Computed values

r2SCAN + spin-orbit coupling predicts that orthorhombic Ga2Te2S (Imm2, orthorhombic) has a undoped Seebeck coefficient (900 K) of -422 μV/K.

HSE06 + spin-orbit coupling gives conduction electrons in inverse spinel Mg2SnO4 (Imma, orthorhombic) a highest power factor over relaxation time (300 K) of 2.4 ×10¹⁰ W/(m K² s), a highest power factor over relaxation time (600 K) of 6.6 ×10¹⁰ W/(m K² s) and a highest power factor over relaxation time (900 K) of 12 ×10¹⁰ W/(m K² s).

r2SCAN predicts that Au2Zn2Ga (Pmmn) has a width of hyperbolic range of 0.00 eV and a mean interband ε2 from 800 to 2500 nm of 40.

r2SCAN predicts that rhombohedral Hf2C (R-3m, rhombohedral) has a bulk modulus of 141 GPa.

r2SCAN predicts that orthorhombic Sr2ThS4 (Cmmm, orthorhombic) has a lowest optical phonon at the zone centre (negative if imaginary) of 49.36 cm⁻¹, a mean electronic relative permittivity of 4.116 and a long-wavelength refractive index (mean over directions) of 2.029.

Stillinger-Weber (force field) gives tetragonal HgZn4Te5 (I-4m2, tetragonal) a volume of 29.4 Å³ per atom.

r2SCAN + spin-orbit coupling predicts that RbCaGeBr5 (C2/c) has a valence spin splitting of 0.00 meV, a valence spin splitting coefficient α of 0.00 eV Å, a conduction spin splitting of 0.00 meV and a conduction spin splitting coefficient α of 0.00 eV Å.

r2SCAN shifted to the HSE06 gap + spin-orbit coupling predicts that monoclinic PtGe2Te2Se2 (C2/m, monoclinic) has a refractive index at 589 nm (perpendicular to the bc plane) of 4.51, a refractive index at 589 nm (along c) of 3.90 and a refractive index at 589 nm (along b) of 4.89.

r2SCAN+rVV10 shifted to the HSE06 gap gives monoclinic K3Pm2DyTe6 (C2/m, monoclinic) a refractive index at long wavelengths of 2.51, an electronic permittivity of 6.29, a refractive index at 589 nm of 2.83, a birefringence at long wavelengths of 0.183, a birefringence at 589 nm of 0.339 and an onset of direct absorption at 1 per μm of 2.74 eV.

r2SCAN + spin-orbit coupling gives p-type carriers in monoclinic Sr2ZnAsN (P2_1/m, monoclinic) (remark: The undoped crystal's own electrons and holes change the coefficient by 10 μV/K or more up to 10¹⁸ per cm³ at 900 K, and the second set's often at heavier doping and lower temperature too. Those values hang on the gap, and on giving electrons and holes the same relaxation time. r2SCAN usually makes a gap too narrow) a Seebeck coefficient at 900 K (doping 1e+18 per cm³) of 575 μV/K, a Seebeck coefficient at 900 K (doping 1e+19 per cm³) of 397 μV/K, a Seebeck coefficient at 900 K (doping 1e+20 per cm³) of 207 μV/K and a Seebeck coefficient at 900 K (doping 1e+21 per cm³) of 49 μV/K.

r2SCAN predicts that cubic ZrAgCu4 (F-43m, cubic) has a resistivity at 300 K of 31.4 μΩ cm.

WC predicts that TiIrCoAl (F-43m) (at 4 GPa) has a mean Fermi velocity of 3.361 10⁵ m/s and a largest spin moment on one atom of 0.898 μB.

r2SCAN predicts that NaTaN2 (P2/c) has a density of 8.06 g/cm³ and a cohesive energy of 5.77 eV/atom.

r2SCAN gives Y3Mg3AgAu2 (P-62m) a volume of 22.9 Å³ per atom.

r2SCAN gives MgAu3In (Cm) a field gradient Vzz (Mg) of 0.94 ×10²¹ V/m², a field gradient's asymmetry (Mg) of 0.10, a quadrupole coupling size (Mg) of 4.51 MHz, a highest NQR line (Mg) of 1.35 MHz, a field gradient Vzz (In) of -5.09 ×10²¹ V/m² and a field gradient's asymmetry (In) of 0.69.

r2SCAN+U gives monoclinic Zn3Co2MnO6 (Pm, monoclinic) a calculated band gap of 0.44 eV.

r2SCAN gives monoclinic CsRhH4 (C2/c, monoclinic) an energy above hull of 47 meV/atom, a cohesive energy of 2.81 eV/atom and a density of 3.95 g/cm³.

r2SCAN predicts that hexagonal PdBi (P6_3/mmc, hexagonal) has a plasma energy of 7.0 eV, a root mean square Fermi speed of 1.04 ×10⁶ m/s, a states of both spins at Fermi level of 0.40 per eV per atom, an electron phonon coupling lambda of 0.46, a transport electron phonon coupling of 0.47 and a phonon energy below which half of the transport coupling lies of 8.0 meV.

r2SCAN gives K2PuOs3O12 (C2) a net spin moment (with spin-orbit coupling) of 0.35 μB per formula unit.

r2SCAN predicts that monoclinic YPt2Ge3 (C2/m, monoclinic) has a states at the Fermi level of 0.26 per eV per atom.

r2SCAN+rVV10 gives monoclinic Cs3Bi7Se12 (Cm, monoclinic) an electrons per atom (filled shells, Cs 5p) of 6.0, a band centre from the valence band top (filled shells, Cs 5p) of -8.63 eV, an electrons per atom (filled shells, Bi 6s) of 2.0, a band centre from the valence band top (filled shells, Bi 6s) of -10.38 eV, an electrons per atom (filled shells, Bi 6p) of 2.3 and an electrons per atom (filled shells, Se 4p) of 4.7.

r2SCAN gives the (11-22) face of NiAs-type FeSb (P6_3/mmc, hexagonal) (a half-occupied layer of Fe termination above Sb, Fe and Sb) a tensile surface stress averaged over directions of 0.0 N/m.

PBEsol predicts that D019 Ni3Sn (at 4 GPa) has a volume of 12.2 Å³ per atom. Experiment gives Ni3Sn (P63/mmc) at ambient pressure a volume of 12.89 Å³/atom (diffraction).

r2SCAN gives V3SiB4 (Pmmm) a net moment of 0.00 μB per atom.